{"compound": "alpha-GeSe", "space_group": "Pnma", "system": "sheet, 4 layers", "method": "rev-vdW-DF2", "cleavage energy E_cl [J/m²]": 0.49}
{"compound": "ZnTe, doped with 10^17.63 cm⁻³ P and 10^20.3 cm⁻³ Be, grown at 720 °C with anion share 1", "method": "VASP (PBEsol with hybrid band edges)", "common logarithm of the number of holes per cubic centimeter": 17.55, "acceptor level above the valence band maximum [eV]": 0.0447, "log10 of the number of compensating elementary charges per cm³": 14.01, "dopant supersaturation [eV]": -0.0313}
{"compound": "SnGeTeI2", "space_group": "P3m1, No. 156", "method": "DFT (r2SCAN)", "ε_∞": 12.31}
{"compound": "potassium lanthanum sulfide", "space_group": "R-3m, No. 166", "method": "DFT-PBEsol", "single-crystal elastic constant C44 [GPa]": 22.24, "ν_H": 0.253, "polycrystalline longitudinal sound velocity [km s⁻¹]": 4.506, "transverse acoustic velocity v_T in polycrystalline form [km s⁻¹]": 2.590, "elastic Debye temperature θ_D [K]": 281.4}
{"compound": "Te", "space_group": "I41/amd", "method": "DFT-PBE", "calculated density [g cm⁻³]": 6.59, "ΔE vs. competing phases [meV/atom]": 218, "E_coh [eV per atom]": 2.20, "DOS at E_F [per eV per atom]": 0.72, "measured": "Te (P3121): cohesive energy = 196.73 kJ/mol (atomisation enthalpy at 298 K); Te (metallic, P3121): density = 6.25 g/cm³ (293 K)"}
{"compound": "BeEuSiO4", "space_group": "I-4, No. 82", "method": "DFT (r2SCAN)", "maximum atomic magnetic moment μ_max [Bohr magnetons]": 6.77, "μ_0M_s [T]": 0.94, "FM stabilisation energy against the most favourable competing order [meV per magnetic atom]": 1}
{"compound": "Rb3Sr2Pd6Ge6", "space_group": "I4/mmm", "method": "r2SCAN+rVV10", "net magnetization [μB per atom]": 0.00}
{"compound": "ordered Zr0.5Ti0.5Se2", "space_group": "P2/m, No. 10", "method": "r2SCAN+rVV10", "volume [Å3/atom]": 23.9, "measured": "volume = 23.13 Å³/atom (diffraction)"}
{"compound": "TlRb2SbI6", "space_group": "I4/m, No. 87", "method": "r2SCAN+rVV10", "DOS effective mass of electrons m_de [m_0]": 0.50, "minimum directional electron effective mass [m_0]": 0.07, "electron effective mass in the heaviest direction [m_0]": 1.48, "energy separation to the next conduction band at the CBM [eV]": 0.39, "hole density-of-states effective mass [m_0]": 0.17, "effective hole mass m_h* along the direction of smallest mass [m_0]": 0.13}
{"compound": "Mo3P2S2", "space_group": "R3m, No. 160", "method": "DFT (r2SCAN)", "volume [Å3/atom]": 16.5}
{"compound": "layered LiCoO2", "space_group": "R-3m", "system": "-2% biaxial strain in the (10-10) plane", "method": "PET-OMAD-S+D3(BJ) (machine-learned potential)", "volume [Å3/atom]": 7.5, "measured": "unstrained LiCoO2 (R-3m): volume = 8.04 Å³/atom (298 K, diffraction)"}
{"compound": "LiSbSe2", "space_group": "P21/m", "system": "(010) surface, 14.4 Å film", "method": "revPBE+D3(BJ)", "surface electron affinity (EA) [eV]": 4.43}
{"compound": "LuPbNaF6", "space_group": "P-62c, No. 190", "method": "PBE0", "computed lowest direct bandgap [eV]": 6.55, "calculated density [g cm⁻³]": 7.34}
{"compound": "ditantalum silicide", "space_group": "I4/mcm, No. 140", "method": "PET-OMAD-S (machine-learned potential)", "volume [Å3/atom]": 15.8}
{"compound": "C15 Mo2Zr", "system": "+1.2% isotropic strain within the (001) plane", "method": "DFT-PBE", "volume [Å3/atom]": 18.5, "measured": "unstrained Mo2Zr (Fd-3m): volume = 18.15 Å³/atom (diffraction)"}
{"compound": "InAg2Mg2", "space_group": "R3m, No. 160", "method": "DFT-PBEsol", "ΔE_f [eV per atom]": -0.16}
{"compound": "BiLi7O6", "space_group": "R3, No. 146", "method": "DFT (r2SCAN)", "ΔE_f [eV per atom]": -1.81}
{"compound": "PtHfSi", "space_group": "F-43m, No. 216", "system": "+1.2% isotropic strain within the (001) plane", "method": "AM05+SOC", "m_h* (harmonic average over directions) [m_0]": 0.409, "strain energy [meV/atom]": 3.729, "average in-plane stress (tensile positive) [GPa]": 2.767}
{"compound": "ordered Ga0.5Al0.5BO3", "space_group": "R32, No. 155", "method": "hybrid DFT (HSE06)", "computed lowest direct bandgap [eV]": 6.77, "calculated density [g cm⁻³]": 4.32, "ΔE vs. competing phases [meV/atom]": 14}
{"compound": "VKO2F2", "space_group": "P2_1/m, No. 11", "method": "r2SCAN+rVV10", "calculated density [g cm⁻³]": 3.05, "ΔE vs. competing phases [meV/atom]": 16, "E_coh [eV per atom]": 5.09}
{"compound": "MnCa4O5", "space_group": "I4/m, No. 87", "method": "r2SCAN+U", "maximum atomic magnetic moment μ_max [Bohr magnetons]": 4.33, "μ_0M_s [T]": 0.00, "FM stabilisation energy against the most favourable competing order [meV per magnetic atom]": -10.4}
{"compound": "YBaTe2", "space_group": "P6_3/mmc, No. 194", "system": "wavelength: 633, thickness: 200", "method": "DFT-PBEsol", "minimum ħω_p over polarizations [eV]": 3.30, "633 nm reflectivity [%]": 16, "negative of the ratio of the real to the imaginary part of the permittivity at 633 nm": 0.00, "L* value": 53, "redness (a*)": -3, "CIELAB b*": -13}
{"compound": "gallium(II) sulfide", "space_group": "R-3m, No. 166", "method": "G0W0@r2SCAN", "minimum direct gap from r²SCAN-based G₀W₀ [eV]": 2.91, "energy of the minimum direct gap above E_g in r²SCAN-based G₀W₀ [eV]": 0.13, "measured": "GaS (3-layer polytype, R-3m): band gap = 2.55 eV (film, room-temperature photoluminescence)"}
{"compound": "Zn3MgNaP3", "space_group": "R3m, No. 160", "method": "PBEsol, averaged at 300 K", "average hole effective mass [m_0]": 0.58}
{"compound": "GaBP2", "space_group": "P-4m2, No. 115", "method": "DFT-PBEsol", "K_0 [GPa]": 118}
{"compound": "MgZnO2", "space_group": "P3m1", "system": "+1% biaxial strain in the (0001) plane", "method": "PBEsol+D3", "strain energy [meV/atom]": 1.085, "average in-plane stress (tensile positive) [GPa]": 1.521}
{"compound": "titanium orthosilicate", "space_group": "Pmc2_1, No. 26", "method": "DFT-PBEsol", "remark": "doubtful", "m_h* (harmonic average over directions) [m_0]": 1.652}
{"compound": "ordered Nb0.5Ta0.5Mo", "space_group": "Cmmm, No. 65", "method": "PET-OMat-S (machine-learned potential)", "lowest optical phonon frequency at Γ (imaginary shown as negative) [cm^-1]": 84.21}
{"compound": "Sc2MgO4", "space_group": "R3m, No. 160", "method": "DFT-PBE", "computed lowest direct bandgap [eV]": 3.38}
{"compound": "yttrium monotelluride", "space_group": "P6_3/mmc, No. 194", "method": "DFT (r2SCAN)", "ρ(300 K) for 8 nm × 8 nm wire from r2SCAN [μΩ-cm]": 44.8}
{"compound": "MoVKO6", "space_group": "Cm, No. 8", "method": "DFT (r2SCAN)", "computed VBM–CBM gap [eV]": 3.16}
{"compound": "ReSnCl8", "space_group": "Immm, No. 71", "method": "r2SCAN+rVV10", "ΔE_f [eV per atom]": -0.99}